## TiSi2O6 (No. 15), substitutional Nb on the Ti site (NbTi)
r²SCAN with HSE06 band edges results
no. of unpaired e⁻ (charge +1): 0.00
no. of unpaired e⁻ (charge 0): 1

## Li6US6 (No. 166)
HSE06 results
calculated energy gap: 2.11 eV

## CaFe2O4 (Cmcm)
r²SCAN+U results
shear modulus: 90.7 GPa
Young's modulus: 233 GPa
Poisson's ratio ν: 0.28
calculated density: 4.78 g/cm³
bulk modulus of elasticity: 178 GPa
Ranganathan–Ostoja-Starzewski anisotropy index: 0.12
experimental value: CaFe2O4 (Pnma): bulk modulus = 159 GPa (single crystal, single-crystal X-ray diffraction under pressure); CaFe2O4 (Pnma): density = 4.68 g/cm³

## C6H12O4 (No. 13)
r²SCAN+rVV10 results
average C Bader charge: 0.29 e
average H Bader charge: 0.05 e
average O Bader charge: -0.59 e

## Ca2GaIrO6 (No. 12)
r2SCAN results
electron DOS effective mass: 6.5 m0
effective density of states at the conduction band edge at room temperature: 4.2e+20 per cm³
energy separation to the next conduction band of the same spin: 0.02 eV
hole mass: 3.7 m0
valence band DOS mass: 5.8 m0
effective density of states for holes at room temperature: 3.5e+20 per cm³

## film of TiN(001) on LaScO3(100)
r²SCAN+rVV10 with HSE06 band edges results
φ_Bn: 1.64 eV

## P-3m1 CaMg2N2(0001)/R-3 CrGeTe3(0001) stack
r²SCAN+rVV10 with HSE06 band edges results
ΔE_v (film relative to the substrate): 0.0688 eV

## Ni2RuSe4 (No. 2), 99Ru Mössbauer parameters
r2SCAN results
δ_IS (Ru, rel. to Ru metal): -0.57 mm/s
eQV_zz(Ru): 0.46 mm/s
ruthenium electric field gradient (V_zz): 5.95 ×10²¹ V/m²
asymmetry parameter of the electric field gradient at Ru: 0.94

## P6_3/mmc Ti2AlC(0001) grown on P6_3mc BeO(10-10)
r²SCAN+rVV10 results
minimum interfacial distance: 2.17 Å
potential step due to the interface dipole: 1.36 eV

## KLiLu2O4 (P-3m1)
HSE06 results
calculated energy gap: 4.74 eV

## BaSr2CuF8 (No. 2)
r²SCAN shifted to the HSE06 gap results
zero-frequency electronic refractive index: 1.45
electronic contribution to the dielectric constant: 2.11
RI at 589 nm: 1.46
long-wavelength birefringence: 0.034
refractive-index anisotropy at 589 nm: 0.036
Abbe coefficient: 100

## Cr2FeNi (No. 47)
r2SCAN results
unscreened Drude ħω_p: 3.85 eV
minimum Drude plasma frequency over polarization directions: 3.45 eV
first (lowest) plasmon energy: 13.49 eV
solar-weighted absorptance of an optically thick sample: 41 %
T_lum (film thickness 10 nm): 12 %
energy width ΔE of the hyperbolic window: 0.00 eV

## Cs2TiO2S (No. 63)
r2SCAN results
E above hull: 0.0 meV/atom
cohesive energy (E_coh): 4.79 eV per atom
calculated density: 4.50 g/cm³

## Rb5AuPoO2 (No. 123)
r²SCAN+rVV10 results
E above hull: 0.0 meV/atom
cohesive energy (E_coh): 2.93 eV per atom
calculated density: 4.74 g/cm³
formation energy per atom including spin-orbit coupling: -1.113 eV per atom

## B1 potassium bromide
r2SCAN results
atomic volume: 36.0 Å³/atom
experimental value: volume = 35.69 Å³/atom (diffraction)

## Al2Cu(010) surface (No. 11), 7.0 Å film
PBEsol results
specific surface energy: 1.17 J/m2

## Ni2SnSb (Pmmn), Al substituting for Sb, 1 in 8
HSE06 results
DOS within ~0.4 eV of E_F: 0.359 states/eV per atom

## CsCdAuS2 (No. 67)
r2SCAN results
calculated density: 5.84 g/cm³
E_compound − E_competing phases: -12 meV/atom
cohesive energy (E_coh): 3.10 eV per atom

## Sr2PdZrO6 (P21/c)
r2SCAN results
electron DOS effective mass: 2.3 m0
effective density of states at the conduction band edge at room temperature: 8.7e+19 per cm³
energy distance from the lowest conduction band to the next: 0.00 eV
hole mass: 3.8 m0
valence band DOS mass: 9.6 m0
effective density of states for holes at room temperature: 7.5e+20 per cm³

## Zn4OS3 (No. 215)
HSE06 results
calculated minimum direct band gap: 2.31 eV

## TiCrMo (No. 74)
LDA results
calculated energy gap: 0.00 eV

## K4Cu2SbAs (Amm2)
r²SCAN+rVV10 results
E above hull: 12 meV/atom
cohesive energy (E_coh): 2.65 eV per atom
calculated density: 3.38 g/cm³
formation energy per atom including spin-orbit coupling: -0.420 eV per atom

## Ce4O3Cl4 (No. 25)
r²SCAN+U results
spin splitting between the valence band edges: 0.05 eV
onset of opposite-spin states above the bottom of the conduction band: 0.28 eV

## BaPdO(AsO4) (No. 15)
r2SCAN results
E above hull: 76 meV/atom
cohesive energy (E_coh): 4.55 eV per atom
calculated density: 5.37 g/cm³